* LaS₂ (Pnma): r²SCAN shear modulus 40.7 GPa, Young's modulus 103 GPa, Poisson ratio 0.26, density 4.82 g/cm³, hydrostatic bulk modulus 70.9 GPa, universal anisotropy index 0.13; vs observed: LaS2 (cubic): density 4.9 g/cm³ (theoretical density)
* In₃Ta₃O₆(BO₃)₂ (P6̄2m): r²SCAN shear modulus 67.9 GPa, Young's modulus 180 GPa, Poisson ratio 0.33, density 6.84 g/cm³, hydrostatic bulk modulus 173 GPa, universal anisotropy index 1.5
* La2PtGa (Amm2): r²SCAN shear modulus 14 GPa, Young's modulus 39 GPa
* 15R-ZnS (R3m): r²SCAN shear modulus 35.4 GPa, Young's modulus 92.3 GPa, Poisson ratio 0.30, density 4.13 g/cm³, hydrostatic bulk modulus 78.3 GPa, universal anisotropy index 0.23; vs observed: ZnS (F-43m): Poisson's ratio 0.318 (isotropic average of measured elastic constants); ZnS (cubic, F-43m): bulk modulus 76.5 GPa (single crystal, 293 K, from single-crystal elastic constants); ZnS (phase not stated): density 4 g/cm³ (pigment); ZnS (sphalerite, F-43m): shear modulus 32.3 GPa; ZnS (zinc blende, F-43m): Young's modulus 74.5 GPa
* Eu₅Ru₂O₁₂ (C2/m): r²SCAN shear modulus 61.0 GPa, Young's modulus 160 GPa, Poisson ratio 0.32, density 7.30 g/cm³, hydrostatic bulk modulus 145 GPa, universal anisotropy index 0.22
* Mg₇NiSi₄O₁₆ (P1̄): r2SCAN+U shear modulus 82.8 GPa, Young's modulus 206 GPa, Poisson ratio 0.24, density 3.44 g/cm³, hydrostatic bulk modulus 132 GPa, universal anisotropy index 0.20
* ScTiNi₂Sn₂ (R3m): r²SCAN shear modulus 57 GPa, Young's modulus 147 GPa
* Ti₂Ta₃Al₃ (Pmmm): r²SCAN shear modulus 66.3 GPa, Young's modulus 173 GPa, Poisson ratio 0.31, density 8.94 g/cm³, hydrostatic bulk modulus 150 GPa, universal anisotropy index 3.0
* SrAl3 (Cmcm): r²SCAN shear modulus 33 GPa, Young's modulus 82 GPa
* Sc₂AsO₂ (I4/mmm): r²SCAN shear modulus 28 GPa, Young's modulus 76 GPa
* MgTiB₄ (P6/mmm): r²SCAN shear modulus 165 GPa, Young's modulus 384 GPa
* Pt₈In (I4/mmm): r²SCAN shear modulus 67 GPa, Young's modulus 183 GPa
* Ta9IrSb2 (P-4m2): r2SCAN+rVV10 shear modulus 103 GPa, Young's modulus 267 GPa
* Hf₃Zr₃NbN₈ (R3̄m): r²SCAN shear modulus 168 GPa, Young's modulus 411 GPa, Poisson ratio 0.22, density 9.17 g/cm³, hydrostatic bulk modulus 246 GPa, universal anisotropy index 0.13
* Cs₂RhOCl₅ (Cmcm): r2SCAN+rVV10 shear modulus 9.2 GPa, Young's modulus 23.9 GPa, Poisson ratio 0.29, density 3.80 g/cm³, hydrostatic bulk modulus 18.8 GPa, universal anisotropy index 0.54
* ordered Sn₀.₁₂₅Ge₀.₈₇₅ (P4̄3m): r²SCAN shear modulus 48.0 GPa, Young's modulus 116 GPa, Poisson ratio 0.20, density 5.35 g/cm³, hydrostatic bulk modulus 65.1 GPa, universal anisotropy index 0.31